{"compound": "RhNbO4", "space_group": "I41md", "method": "HSE06 hybrid DFT", "magnetic moment per atom [μB per atom]": 0.0}
{"compound": "O3 Pd1 Se1", "space_group": "P21/m", "system": "point defect Cl_O, 4f position, fractional coordinates 0.3, 0.54, 0.29", "method": "DD-RSH-CAM", "remark": "further charges may be stable", "ε(+/0) − E_v [eV]": 2.20, "E_c − ε(+/0) [eV]": 2.29}
{"compound": "Al1 As4 Ge1 In3 Si1", "space_group": "Pmn21", "method": "Kwant, on bands from HSE06 with spin-orbit coupling", "forward-bias peak tunneling current [log₁₀ of A/cm²]": 5.6, "zero-bias tunneling resistance [log₁₀ of Ω cm²]": -6.8, "tunneling current density at 0.3 V reverse bias [log₁₀ of A/cm²]": 6.5}
{"compound": "Bi1 Li3 Mg2 O6", "space_group": "C2/m", "method": "r2SCAN meta-GGA", "electron density-of-states effective mass [m_0]": 0.65, "conduction band effective density of states N_c at 300 K [cm^-3]": 1.3e+19, "energy separation between the two lowest conduction bands [eV]": 4.25, "valence-band hole effective mass [m_0]": 2.5, "effective hole mass for density of states calculations [m_0]": 5.4, "effective density of states for holes at T = 300 K [cm^-3]": 3.1e+20}
{"compound": "swedenborgite NaBe4SbO7", "system": "absolute temperature 600 K", "method": "r2SCAN meta-GGA", "median v_g (heat carriers) [km s⁻¹]": 4.2}
{"compound": "Ag3 Al4 Cu1", "space_group": "Pmmm", "method": "DFT (PBEsol)", "N(E) within ~0.2 eV of E_F [states/eV per atom]": 0.358}
{"compound": "Ag1 Au3 Ba4", "space_group": "Pmm2", "method": "r2SCAN meta-GGA", "450 nm reflectance [%]": 36, "550 nm reflectance [%]": 41, "633 nm reflectance [%]": 51, "650 nm reflectance [%]": 54}
{"compound": "Cd1 Na4 Se6 Si2", "space_group": "C2", "method": "r2SCAN meta-GGA", "electron density-of-states effective mass [m_0]": 1.7, "conduction band effective density of states N_c at 300 K [cm^-3]": 5.6e+19, "energy separation between the two lowest conduction bands [eV]": 0.60, "valence-band hole effective mass [m_0]": 2.2, "effective hole mass for density of states calculations [m_0]": 3.2, "effective density of states for holes at T = 300 K [cm^-3]": 1.5e+20}
{"compound": "LaCe2Ge", "space_group": "P21/m", "method": "r2SCAN meta-GGA", "mean atomic volume [A^3/atom]": 27}
{"compound": "In1 O8 P2 Y1", "space_group": "I-4m2", "method": "r2SCAN meta-GGA", "K_0 [GPa]": 152}
{"compound": "La2 Mg1 Mo1 O6", "space_group": "P-1", "method": "r2SCAN+U", "K_0 [GPa]": 152}
{"compound": "F8 Hg1 Na5", "space_group": "I-4", "method": "r2SCAN meta-GGA", "abs(m_spin) on Hg (SOC) [μB]": 0.31}
{"compound": "Ti2NiP2", "space_group": "P63/mmc", "method": "r2SCAN meta-GGA", "mean atomic volume [A^3/atom]": 14}
{"compound": "Ag1 Cu1 F3", "space_group": "P21/c", "method": "r2SCAN meta-GGA", "elastic tensor component C11 [GPa]": 98.8, "elastic tensor component C12 [GPa]": 52.2, "elastic tensor component C13 [GPa]": 65.2, "elastic tensor component C22 [GPa]": 82.5, "elastic tensor component C23 [GPa]": 62.8, "elastic tensor component C33 [GPa]": 129}
{"compound": "Au1 Ba1 Mg3", "space_group": "Pm-3m", "method": "r2SCAN meta-GGA", "perceptual lightness L*": 78, "colour parameter a*": 0.00, "b*": -1, "CIELAB chroma C*": 1}
{"compound": "Ge2 Ir1 Mo2 Ni1", "space_group": "P-4m2", "method": "PBEsol+DMFT", "largest screened d-shell local moment in the paramagnetic phase [μB]": 0.382, "highest instantaneous on-site magnetic moment of the d electrons [μB]": 1.819, "mass enhancement m*/m": 1.291}
{"compound": "La6MgGa2", "space_group": "Immm", "method": "r2SCAN meta-GGA", "E_f [eV per atom]": -0.3}
{"compound": "Ca1 O4 Sr3", "space_group": "P-43m", "method": "MACE-MPA-0 (machine-learned potential)", "E_f [eV per atom]": -2.8}
{"compound": "ZnS (110) [F-43m]/Cu3VS4 (110) [P-43m] junction", "method": "r2SCAN+rVV10", "W_sep [J/m^2]": 0.844, "minimum atom–atom distance between film and substrate [Å]": 2.18, "interface dipole [eV]": 0.394}
{"compound": "CsPbInBr5Cl", "space_group": "P1", "system": "at 1.5 GPa", "method": "DFT (PBEsol)", "remark": "doubtful", "mean atomic volume [A^3/atom]": 30}
{"compound": "ZnBeSi2N4", "space_group": "I-4", "system": "Li on Zn's site", "method": "r2SCAN with HSE06 band edges", "remark": "further charges may be stable", "emission bandwidth at 300 K for electron capture by a center of charge 0 [eV]": 0.64}
{"compound": "O4 Sr1 W1", "space_group": "P4/nbm", "system": "point defect V_O", "method": "r2SCAN with HSE06 band edges", "ZPL energy for hole capture by the +1 charge state [eV]": 2.83, "relaxation energy for hole capture in charge state +1 [eV]": 1.41, "⟨ħω⟩ (h⁺ capture, initial q = +1) [meV]": 50, "S (Huang–Rhys, lower bound) for h⁺ capture at q = +1": 28.2, "classical NMP hole-capture barrier (initial charge state +1) [eV]": 0.36, "peak emission energy E_em for hole capture at charge +1 (if radiative) [eV]": 1.42}
{"compound": "HfFeIrGa", "space_group": "F-43m", "system": "at 300 K", "method": "r2SCAN meta-GGA", "frequency at 50% cumulative lattice thermal conductivity [cm⁻¹]": 78, "frequency at 90% cumulative lattice thermal conductivity [cm⁻¹]": 167}
{"compound": "Sc6BiP2S3", "space_group": "C2/m", "method": "r2SCAN meta-GGA", "interband part of Im ε(ω) at a photon energy of 0.5 eV": 34, "interband part of Im ε(ω) at a photon energy of 0.75 eV": 24, "interband part of Im ε(ω) at a photon energy of 1 eV": 9.1, "interband part of Im ε(ω) at a photon energy of 1.25 eV": 6.3, "interband part of Im ε(ω) at a photon energy of 1.5 eV": 6.9, "interband part of Im ε(ω) at a photon energy of 2 eV": 7.7}
{"compound": "Bi2 Zr5", "space_group": "C2/c", "method": "r2SCAN meta-GGA", "N_4d(E_F) of Zr in states/(eV·Zr atom)": 1.08, "N_6s(E_F) of Bi in states/(eV·Bi atom)": 0.026, "N_6p(E_F) of Bi in states/(eV·Bi atom)": 0.14}
{"compound": "Au2 Nb3 V1", "space_group": "P1", "method": "r2SCAN meta-GGA", "ρ [g/cm^3]": 11.72, "mean nearest-neighbour distance [Å]": 2.740, "average bond length from V to its 10 closest atoms [Å]": 2.804, "average bond length from Nb to its 10 closest atoms [Å]": 2.844}
{"compound": "Li5Nb6O18", "space_group": "P1", "method": "r2SCAN shifted to the HSE06 gap", "computed E_onset − E_g [eV]": 0.09, "direct absorption onset at α = 10 μm⁻¹ [eV]": 5.33, "optical absorption coefficient for vertical transitions at a wavelength of 589 nm [per μm]": 0.00, "theoretical maximum power conversion efficiency of a 0.5 μm thick solar cell from direct absorption [%]": 14.3}
{"compound": "Sc2Ir6B", "space_group": "Fm-3m", "method": "r2SCAN meta-GGA", "remark": "metallic, and in good metals electrons carry most of the heat", "Pugh ratio (K/G)": 1.89, "speed of sound (longitudinal) [km s⁻¹]": 5.32, "transverse sound velocity [km s⁻¹]": 2.97, "mean sound velocity v_m [km s⁻¹]": 3.30, "Θ_D [K]": 405, "minimum phonon thermal conductivity [W/(m·K)]": 1.1}
{"compound": "C8H16CuN8Ni", "space_group": "P-1", "method": "r2SCAN+rVV10", "K_0 [GPa]": 15}
{"compound": "Bi3 O2 S3", "space_group": "I4/mmm", "method": "rVV10", "remark": "without LO-TO splitting", "highest optical phonon frequency at Γ [cm⁻¹]": 489}
{"compound": "FeRh (110) [Pm-3m]/ScF3 (110) [Pm-3m] junction", "method": "r2SCAN+rVV10", "minimum atom–atom distance between film and substrate [Å]": 1.97, "interface dipole [eV]": -1.68}
{"compound": "L10 CoPt", "space_group": "P4/mmm", "method": "DFT (PBEsol)", "magnetic moment per atom [μB per atom]": 1.1, "measured": "net moment 1.2 μB/atom"}